Reported measurements

formula, source, conventional cell volume [Å³]
"Ti4Tl2O9 (C2/m, 60 atoms per cell, diffraction)", experimental, 826.7
"Pr2Ru3Ge5 (P4/mnc, Z = 4, single crystal, 298 K, single-crystal XRD)", experimental, 710.8
"CdH7C5N3Cl2O3 (P-1, 42 atoms per cell, 150 K, diffraction)", experimental, 489.1
"C (graphite (A9), P63/mmc, 4 atoms per cell)", experimental, 35.18